Calculations on La₂Rh₃IrGa₄ (#115) with DFT-r2SCAN yield a modulus of rigidity of 36.2 GPa, a Young's modulus E of 99.3 GPa, a Poisson's ratio ν of 0.37, a mass per unit volume of 9.32 g/cc, a bulk modulus of elasticity of 129 GPa and a universal anisotropy of 0.06.
Calculations on Fe₂Rh₅Ir₅ (#2) with DFT-r2SCAN yield a formation energy from the elements of -0.07 eV per atom.
With DFT-r2SCAN, we obtain for LiEu(SO4)2 (P-4n2) a ⟨q_Bader⟩(Li) of 0.89 e, a ⟨q_Bader⟩(Eu) of 2.19 e, a ⟨q_Bader⟩(S) of 4.06 e and a ⟨q_Bader⟩(O) of -1.40 e.
With r2SCAN+U, we obtain for Mn₃Nb(PO₄)₆ (#146) a worst-axis ρ0λ of 228 ×10⁻¹⁶ Ω m² and a transport spin polarisation of 99 %.
Calculations on Ti2Co3Ir (R-3m) with SCAN yield a density of electronic states g(E) within roughly 0.2 eV on either side of the Fermi level of 1.307 states/eV per atom.
With r2SCAN+rVV10 shifted to the HSE06 gap, we obtain for Cs3CaSn2Br9 (P-3m1) a calculated excess of the optical onset over the energy gap of 0.09 eV, a photon energy at which the direct absorption coefficient reaches 10 μm⁻¹ of 3.06 eV, a coefficient of direct absorption for 589 nm light of 0.00 per μm and an ideal solar cell efficiency for a 0.5 μm thick absorber with direct absorption only of 8.3 %.
Calculations on Rb₂CeCuCl₈ (#2) with r2SCAN+rVV10 yield a mean atomic volume of 30.2 Å³/atom.
With DFT-HSE06, we obtain for Y₂NpO₆ (#71) a calculated band gap of 2.30 eV.
With HSE06 with spin–orbit coupling, we obtain for p-type carriers in Ca₂(CN₂)F₂ (#164) (remark: The holes are so heavy that they may hop rather than move in bands, which the calculation assumes) a thermoelectric power (TEP) at room temperature with doping of 1e+18 per cubic centimetre of 776 uV/K, a thermoelectric power (TEP) at room temperature with doping of 1e+19 per cubic centimetre of 577 uV/K, a thermoelectric power (TEP) at room temperature with doping of 1e+20 per cubic centimetre of 379 uV/K and a thermoelectric power (TEP) at room temperature with doping of 1e+21 per cubic centimetre of 184 uV/K.
With DFT-HSE06, we obtain for YCrCl₆ (#5) a calculated minimum direct band gap of 4.16 eV.
Calculations on a sheet of SbSe2 (P-3m1) (2 layers) with rVV10 yield a cleavage energy Ecl of 0.51 J/m^2.
With DFT-r2SCAN, we obtain for the (10-1) surface of Ca2ZnAsN (P21/m) (ending in As over CaZn) an outward displacement of the outermost As atoms relative to the slab centre of -0.26 Å.
Calculations on p-type carriers in Rb₂Pb(SeO₄)₂ (#166) with r2SCAN with spin–orbit coupling yield a thermoelectric power (TEP) at 600 K with doping of 1e+18 per cubic centimetre of 771 uV/K, a thermoelectric power (TEP) at 600 K with doping of 1e+19 per cubic centimetre of 572 uV/K, a thermoelectric power (TEP) at 600 K with doping of 1e+20 per cubic centimetre of 374 uV/K and a thermoelectric power (TEP) at 600 K with doping of 1e+21 per cubic centimetre of 172 uV/K.
Calculations on Ta₂FeB₂ (#127) with r2SCAN, for its lowest face yield a γs of 3.22 J/m^2 and a work function of 4.51 eV.
With DFT-HSE06, we obtain for Ir₇SbSi₁₀ (#8) (close pair) (remark: doubtful: it includes the strain energy of another functional's geometry) a binding energy Eb of the defect pair (negative for attraction) of -0.665 eV.
Calculations on CaF2 (Fm-3m) with DFT-PBEsol yield a mean atomic volume of 13.3 Å³/atom. Measurements on CaF2 (Fm-3m) find a volume of 13.50 Å³/atom (100 K, diffraction).
Calculations on InZrSeS (#160) with DFT-r2SCAN yield an interband ε2 at 0.5 eV of 20, an interband ε2 at 0.75 eV of 24, an interband ε2 at 1 eV of 22, an interband ε2 at 1.25 eV of 10, an interband ε2 at 1.5 eV of 3.0 and an interband ε2 at 2 eV of 5.1.
With mBEEF, we obtain for Ag3In (I4/mmm) (-0.8% uniaxial strain along [001]) a mean atomic volume of 18.3 Å³/atom. Experimentally, unstrained Ag3In (Pm-3m) has a volume of 17.79 Å³/atom (diffraction).
Calculations on Co₄PdNi (#38) with MACE-MPA-0 (machine-learned potential) yield a lowest zone-center optical phonon frequency (negative if imaginary) of 96.12 cm-1.
Calculations on TiPd₂Au (#59) with DFT-r2SCAN yield a D(EF) of 0.50 per eV per atom.
With r2SCAN+rVV10 with HSE06 band edges, we obtain for the cubic tantalum nitride (100)/tetragonal barium titanate (100) interface (remark: this method failed a lab check: a barrier's change between two metals on one substrate) a Schottky barrier height for electrons of 0.00 eV and a Schottky barrier height for holes of 3.28 eV.
With DFT-r2SCAN, we obtain for FeNiPt3 (C2/c) a 3d-projected local density of states at the Fermi level per eV per iron atom of 0.62, a 3d-projected local density of states at the Fermi level per eV per nickel atom of 1.29 and a 5d-projected local density of states at the Fermi level per eV per platinum atom of 0.53.
Calculations on Li₂CaLaF₈ (#82) with DFT-HSE06 yield a maximum absolute local magnetic moment on F (atomic-sphere integration) of 0.15 Bohr magnetons.
Calculations on Nb₂TiVS₂O₆ (#38) with DFT-HSE06 (remark: doubtful: it includes the strain energy of another functional's geometry) yield an energy of mixing ΔE_mix (reference states: Nb₂TiVO₈ and Nb₂TiVS₈, both in space group Cmmm) of 97.92 meV per atom.
With DFT-r2SCAN, we obtain for Mg₄Pd₂Au₃ (#12) an elastic tensor component C46 of -3.9 GPa.
With AM05, we obtain for Pt₂CuAl (#139) a density of electronic states g(E) within roughly 0.4 eV on either side of the Fermi level of 0.256 states/eV per atom.
Calculations on CsNiP3O9 (R3) with DFT-HSE06 yield a calculated band gap of 6.23 eV.
Calculations on the (110) surface plane of ScSbSe (#129) (8.0 Å film) with HISS yield a calculated band gap of 0.00 eV.
With DFT-r2SCAN, we obtain for NaAgF₆ (#148) a nearest-neighbour bond length d(Ag–F) of 1.89 Å and a nearest-neighbour bond length d(Na–F) of 2.31 Å.
Calculations on antimony at the hafnium position (SbHf) in a-HfSiO₄ (mean over sites) with DFT-HSE06 (remark: this method missed its lab check; a learned potential made the glass) yield an ε_vert(-1→0) − E_VBM of 0.75 eV and a vertical charge transition level below the CBM, charge -1 to 0 of 5.19 eV.
Calculations on Y2NbRu3 (Cmmm) with DFT-r2SCAN yield a Vzz(Nb) of 0.51 ×10²¹ V/m², a ηQ(Nb) of 0.13, a Nb NQCC (absolute value) of 3.96 MHz and a maximum niobium nuclear quadrupole resonance (NQR) frequency of 0.659 MHz.
Calculations on SrPt₂Cd₃ (#191) with SevenNet-l3i5 (machine-learned potential) yield a formation energy from the elements of -0.48 eV per atom.